Computed values

Within r2SCAN with HSE06 band edges, the Be<sub>Zn</sub> defect in Zn<sub>2</sub>BeO<sub>3</sub> [Imm2] (in the growth that favours it most) is found to have a formation energy at the VBM for charge state +2 of 1.17 eV and a formation energy at the VBM for charge state 0 of 0.35 eV.

Within r2SCAN, LaInS<sub>3</sub> [Pnma] is found to have a vib. free energy (50 K) of 32 meV atom⁻¹, a vib. free energy (100 K) of 29 meV atom⁻¹, a vib. free energy (200 K) of 10 meV atom⁻¹, a vib. free energy (298 K) of -19 meV atom⁻¹, a vib. free energy (600 K) of -151 meV atom⁻¹ and a vib. free energy (1000 K) of -386 meV atom⁻¹.

TiOCl [Pmmn] was studied in revPBE+D3, where its length of lattice vector a equals 3.218 angstrom, its unit-cell parameter b equals 3.980 angstrom and its c equals 7.308 angstrom. In the lab, it shows a = 3.365 Å (short in-plane axis, on the paper's own axes).

La<sub>4</sub>Cu<sub>2</sub>Ag<sub>5</sub> [P2/m] was studied in r2SCAN, where its worst-axis resistivity scaling figure of merit ρ<sub>0</sub> × λ equals 20.2 ×10⁻¹⁶ Ω m².

V6RhCu [Pm-3] was studied in r2SCAN, where its interband part of Im ε(ω) at a photon energy of 0.5 eV equals 112, its interband part of Im ε(ω) at a photon energy of 0.75 eV equals 75, its interband part of Im ε(ω) at a photon energy of 1 eV equals 73, its interband part of Im ε(ω) at a photon energy of 1.25 eV equals 62, its interband part of Im ε(ω) at a photon energy of 1.5 eV equals 50 and its interband part of Im ε(ω) at a photon energy of 2 eV equals 35.

Within r2SCAN+rVV10, a Cr(110)/YTaO<sub>4</sub>(010) stack is found to have a separation between the metal and substrate slabs of 1.46 angstrom.

PbSe<sub>2</sub> (lead diselenide) [I4/mcm] (at 0.5 GPa) was studied in SOGGA, where its lowest zone-centre optic mode frequency (negative when imaginary) equals -51.95 1/cm.

Within r2SCAN, Y2Bi2O7 [Fd-3m] is found to have an Y 4d projected DOS at the Fermi level (states/eV per Y atom) of 0.10, a Bi 6s projected DOS at the Fermi level (states/eV per Bi atom) of 0.82, a Bi 6p projected DOS at the Fermi level (states/eV per Bi atom) of 0.037 and an O 2p projected DOS at the Fermi level (states/eV per O atom) of 0.56.

Within PBEsol, Al<sub>2</sub>B<sub>3</sub>N<sub>4</sub>P [Imm2] is found to have a Voigt–Reuss–Hill shear modulus of 173.7 GPa, an E<sub>Hill</sub> of 418.7 GPa, a ν<sub>H</sub> of 0.205, an empirical Vickers hardness estimate of 26.23 GPa and a longitudinal wave speed c<sub>L</sub> in a polycrystal of 11.93 km/s.

Within a photodiode's simulation (drift-diffusion, with HSE06's gap and AMSET on r2SCAN's bands), BaAlBO<sub>4</sub> [R3] (wavelength: 430, thickness: 400, diameter: 20, bias: 0.8, gap: HSE06, bands: semilocal) is found to have a QE (λ = 430 nm) of 0.00 % and a bandwidth × quantum efficiency of 0.00 GHz.

Within r2SCAN, the Zn<sub>Mg</sub> defect in Mg<sub>2</sub>Rh<sub>5</sub>CoB<sub>2</sub> [P4/mbm] (1 in 8) is found to have a DOS within ~0.4 eV of E<sub>F</sub> of 0.407 states/eV per atom, a spin polarisation of the electronic states near the Fermi level of -23.07 %, a total magnetization of the cell of 12.52 μ_B and a maximum local spin moment of 2.325 μ_B.

KHg<sub>2</sub>O<sub>2</sub>I [P6<sub>2</sub>22] was studied in HSE06, where its calculated minimum vertical gap between the valence and conduction bands equals 3.16 eV, its calculated E<sub>gap</sub> with SO coupling equals 2.70 eV and its calculated smallest same-k valence-to-conduction gap with SOC equals 3.02 eV.

the (111) La<sub>21</sub>Mn<sub>8</sub>C<sub>12</sub>Sb<sub>7</sub> surface [Fm-3m] (terminated by Mn over 3 C and, on the other side, terminated by La over Mn) was studied in r2SCAN, where its mean surface energy γ equals 0.96 J/m^2 and its average isotropic surface stress (positive = tensile) equals 0.8 N/m.

Within r2SCAN+U, the (100) surface of BaCuO<sub>2</sub>(O<sub>2</sub>) [P-1] is found to have a surface energy per unit area of 0.40 J/m^2.

The C<sub>As</sub> defect in CdAlAsSe [R3m] (in the growth that favours it most) was studied in r2SCAN+rVV10 with HSE06 band edges, where its formation energy at the VBM for charge state 0 equals 2.94 eV and its formation energy at the VBM for charge state -1 equals 3.02 eV.

InVO(PO<sub>4</sub>) [P-1] was studied in r2SCAN+U, where its elastic stiffness constant C<sub>11</sub> equals 204 GPa, its elastic stiffness constant C<sub>12</sub> equals 68.9 GPa, its elastic stiffness constant C<sub>13</sub> equals 71.7 GPa, its elastic stiffness constant C<sub>22</sub> equals 278 GPa, its elastic stiffness constant C<sub>23</sub> equals 55.3 GPa and its elastic stiffness constant C<sub>33</sub> equals 183 GPa.

V<sub>2</sub>Si<sub>2</sub>O<sub>7</sub> [Fd-3m] was studied in r2SCAN+U, where its modulus of rigidity (G) equals 175 GPa, its Young's modulus E equals 436 GPa, its Poisson ratio (ν) equals 0.24, its ρ<sub>calc</sub> equals 4.72 g/cm3, its B equals 282 GPa and its universal anisotropic index equals 0.16.

ZnVO3 [P-1] was studied in r2SCAN+U, where its energy above the hull (EAH) equals 16 meV atom⁻¹ and its ρ<sub>calc</sub> equals 5.26 g/cm3.

Within r2SCAN+U, Na<sub>2</sub>FeO<sub>4</sub> (sodium ferrate) [Cmcm] is found to have a Néel temperature T<sub>N</sub> of 12 K, a mean-field estimate of the ordering temperature of 19 K, a Weiss temperature θ<sub>W</sub> of -4.5 K, a bandwidth of the spin-wave dispersion of 7.8 meV, a maximum magnon velocity of 2.1 km/s and a smallest spin wave velocity of 0.54 km/s.

YNiGe [P63/mmc] was studied in r2SCAN (remark: doubtful: it relaxed to a cell whose proportions differ from the given one's by over 8%), where its lowest zone-centre optic mode frequency (negative when imaginary) equals 82.39 1/cm.

V<sub>4</sub>MoS<sub>8</sub> [P6<sub>3</sub>/mmc] was studied in r2SCAN, where its zz component of the Mo electric-field-gradient tensor in its principal axis system equals 0.73 ×10²¹ V/m², its η<sub>Q</sub>(Mo) equals 0.76, its magnitude of e²qQ/h at the Mo site equals 0.388 MHz and its highest pure quadrupole resonance frequency of molybdenum equals 0.107 MHz.

Within r2SCAN, LaNiIr [P-6m2] is found to have a ⟨V<sub>Bader</sub>⟩(La) of 20.6 Å³, a ⟨V<sub>Bader</sub>⟩(Ni) of 15.8 Å³ and a ⟨V<sub>Bader</sub>⟩(Ir) of 24.8 Å³.

Rb<sub>3</sub>Al<sub>2</sub>GaBi<sub>3</sub>H<sub>3</sub> [R3] was studied in PBEsol, where its formation energy from the elements equals -0.26 eV/atom.

Within r2SCAN+rVV10, a film of face-centered cubic Au(100) on monoclinic Pb<sub>2</sub>O<sub>3</sub>(10-1) is found to have a shortest nearest-neighbor distance across the interface of 2.20 angstrom and an interface dipole Δ of -0.0506 eV.

Ga5N3P2 [R3m] was studied in SevenNet-l3i5 (machine-learned potential), where its lowest zone-centre optic mode frequency (negative when imaginary) equals 55.64 1/cm.

Ba<sub>2</sub>AuIn [P4/mmm] was studied in r2SCAN, where its volume-specific absorption cross-section σ<sub>abs</sub>/V of a small sphere in H₂O (400–700 nm) equals 38 μm²/μm³ and its volume-specific absorption cross-section σ<sub>abs</sub>/V of a small sphere in H₂O (700–1350 nm) equals 6.5 μm²/μm³.

Within r2SCAN+rVV10, C26H26Cd2N4O10 [P-1] is found to have a hole effective mass m<sub>h</sub>* at 8° from [010] of 21 m₀.

Within MACE-MPA-0 (machine-learned potential), BaSrCa2O2Se2 [P3m1] is found to have a lowest zone-centre optic mode frequency (negative when imaginary) of 49.46 1/cm.

IrPd2Al8 [C2/m] was studied in r2SCAN, where its interband part of Im ε(ω) at a photon energy of 0.5 eV equals 65, its interband part of Im ε(ω) at a photon energy of 0.75 eV equals 42, its interband part of Im ε(ω) at a photon energy of 1 eV equals 30, its interband part of Im ε(ω) at a photon energy of 1.25 eV equals 22, its interband part of Im ε(ω) at a photon energy of 1.5 eV equals 24 and its interband part of Im ε(ω) at a photon energy of 2 eV equals 23.

Within r2SCAN, CuAl<sub>2</sub>Se<sub>4</sub> [P-42m] is found to have a density of electronic states at ε<sub>F</sub> of 0.60 per eV per atom.

La<sub>2</sub>NiGaSn<sub>5</sub> [Amm2] was studied in Eliashberg theory (on r2SCAN's linear response, with PBEsol's spin-orbit correction), where its electronic heat capacity coefficient calculated with r2SCAN, after any correction for spin-orbit interaction equals 12.42 mJ/(mol K²), its anisotropic Eliashberg T<sub>c</sub> (r2SCAN, with any spin-orbit correction) equals 0.8 K, its λ<sub>ep</sub> equals 0.47, its superconducting critical temperature T<sub>c</sub> from the isotropic Eliashberg equations equals 0.6 K, its defect-free London length λ<sub>L</sub> equals 67 nm and its r2SCAN superconducting coherence length in the clean limit, including any spin-orbit correction equals 959 nm.

The 119Sn Mössbauer effect in LaCuSnTeSe<sub>2</sub> [Cmcm] was studied in r2SCAN+rVV10, where its isomer shift (IS) at the Sn site relative to CaSnO<sub>3</sub> or SnO<sub>2</sub> equals 3.85 mm/s, its quadrupolar splitting for Sn equals -0.25 mm/s, its zz component of the Sn electric-field-gradient tensor in its principal axis system equals 2.65 ×10²¹ V/m² and its η<sub>Q</sub>(Sn) equals 0.89.